Within r2SCAN, HfO2 [P42/nmc] is found to have an energy above hull of 48 meV/atom, a cohesive energy of 7.77 eV/atom, a density of 10.5 g/cm³ and a formation energy with spin-orbit coupling of -3.748 eV/atom. In experiments on HfO2 (monoclinic, P21/c), the formation enthalpy is -1144.7 kJ/mol, or -3.9547 eV/atom (298 K). In experiments on HfO2 (phase not stated), the cohesive energy is 7.98 eV per atom (atomization enthalpy at 298 K, from measured heats, thermochemical cycle) and the density is 10.2 g/cm³.
A Cd-site vacancy in HgCd3Te4 [P-4m2] (2f (0.5, 0.5, 0.25), growth limit minimizing the defect's ΔH_f) was studied in r²SCAN+rVV10 with HSE06 band edges, where its formation energy with Fermi level at valence band top (charge +4) equals 1.81 eV, its formation energy with Fermi level at valence band top (charge +3) equals 1.32 eV, its formation energy with Fermi level at valence band top (charge +2) equals 1.15 eV, its formation energy with Fermi level at valence band top (charge +1) equals 1.69 eV, its formation energy with Fermi level at valence band top (charge 0) equals 1.48 eV and its formation energy with Fermi level at valence band top (charge -1) equals 1.80 eV.
BaCr2P2 [I4/mmm] was studied in r2SCAN, where its log moment slope with log volume equals 0.71 and its hydrostatic bulk modulus equals 60.8 GPa.
Within r2SCAN, Sc4N2Te3 [Pnma] is found to have a theoretical least direct gap of 1.32 eV and a theoretical band gap with spin-orbit coupling of 1.21 eV.
Within r²SCAN+D4, the (001) face of Sc2TaS6 [P-31m] is found to have a surface energy of 0.2 J/m².
BaCuSn2 [Cmmm] was studied in r2SCAN, where its interband ε2 (3 eV) equals 12 and its interband ε2 (5 eV) equals 6.4.
The (013) surface of CaCuP3 [P212121] was studied in r2SCAN (remark: may be polar), where its surface energy equals 0.7 J/m².
Within r2SCAN, NaCaBiF6 [P3] is found to have an energy above hull of 0.0 meV/atom, a cohesive energy of 4.45 eV/atom, a density of 5.56 g/cm³ and a formation energy with spin-orbit coupling of -3.191 eV/atom.
Within PBEsol, FeSeO [P21/c] (+2.4% biaxial strain parallel to (100), zero out-of-plane strain) is found to have a theoretical band gap of 0.3 eV.
A Nb-on-Lu antisite defect in LuNbO4 [P2/c] was studied in DD-RSH-CAM, where its transition level above valence band (+2/+1) equals 3.32 eV, its transition level below conduction band (+2/+1) equals 2.70 eV, its transition level above valence band (+1/0) equals 4.78 eV and its transition level below conduction band (+1/0) equals 1.23 eV.
Within MACE-MPA-0+D3(BJ) (machine-learned potential), Li9NTe3 [Pm-3m] is found to have a volume of 16 Å³ per atom.
Within r²SCAN+U, NiAlF5 [Immm] is found to have an electron density of states mass of 36 m_e, an effective density of conduction states at 300 K of 5.5e+21 per cm³, a distance to the next conduction band of its spin of 0.34 eV, a hole mass of 7.7 m_e, a hole density of states mass of 8.9 m_e and an effective density of valence states at 300 K of 6.6e+20 per cm³.
ScSnF5 [Immm] was studied in r2SCAN, where its elastic constant (C11) equals 178 GPa, its elastic constant (C12) equals 53.9 GPa, its elastic constant (C13) equals 18.7 GPa, its elastic constant (C22) equals 88.9 GPa, its elastic constant (C23) equals 16.2 GPa and its elastic constant (C33) equals 220 GPa.
Within r2SCAN, La2LuSbO7 [Imma] is found to have an electrons per atom (filled shells, Lu 4f) of 14, a band centre from the valence band top (filled shells, Lu 4f) of -1.63 eV, an electrons per atom (filled shells, Sb 5s) of 0.7, a band centre from the valence band top (filled shells, Sb 5s) of -8.11 eV, an electrons per atom (filled shells, Sb 5p) of 1.1 and a band centre from the valence band top (filled shells, Sb 5p) of -4.77 eV.
YSbO3 [R3m] was studied in r²SCAN shifted to the HSE06 gap, where its refractive index at long wavelengths equals 1.93, its electronic permittivity equals 3.72, its refractive index at 589 nm equals 1.98, its birefringence at long wavelengths equals 0.053, its birefringence at 589 nm equals 0.064 and its Abbe number equals 27.
Ca3NiZn [C2/m] was studied in r2SCAN, where its colour CIELAB (L*) equals 82, its colour CIELAB (a*) equals 0.00, its colour CIELAB (b*) equals 5 and its colour CIELAB (C*) equals 5.
Within PBEsol, MnNiGe [P63/mmc] (parallel spin configuration) is found to have a net magnetic moment of 0.9 μB per atom.
Within r2SCAN, Mn2Pd8Te [C2/m] is found to have a mean Bader charge (Mn) of 0.92 e, a mean Bader charge (Pd) of -0.27 e and a mean Bader charge (Te) of 0.34 e.
Gd2OSeF2 [P63/m] was studied in r²SCAN shifted to the HSE06 gap, where its onset of direct absorption at 1 per μm equals 3.81 eV, its theoretical onset above band gap equals 0.04 eV, its onset of direct absorption at 10 per μm equals 4.25 eV, its direct absorption at 589 nm equals 0.00 per μm and its efficiency of an ideal solar cell 0.5 μm thick by direct absorption equals 0.2 %.
Mg5Pd2 [P63/mmc] was studied in r2SCAN, where its shear modulus equals 27 GPa and its Young's modulus equals 72 GPa.
MnRhAs [P-62m] (parallel spin configuration) was studied in LDA, where its density of states within about 0.2 eV of the Fermi level equals 0.506 states/eV per atom, its spin polarisation near the Fermi level equals -67.86 % and its largest spin moment on one atom equals 3.166 μB. Experimentally, MnRhAs (hexagonal Fe2P-type, P-62m) has an ordered moment of 3.55 μB (for Mn, 6 K, neutron diffraction).
Within r2SCAN, Sc4InSnC2 [P-6m2] is found to have a field gradient Vzz (C) of 0.49 ×10²¹ V/m² and a field gradient's asymmetry (C) of 0.00.
Y2Nb4Ga3C3 [C2/c] was studied in r2SCAN, where its site moments (Y) equals 0.04 μB.
Within r²SCAN+rVV10, Y2BiO5 [P1] is found to have a formation energy of -2.9 eV per atom.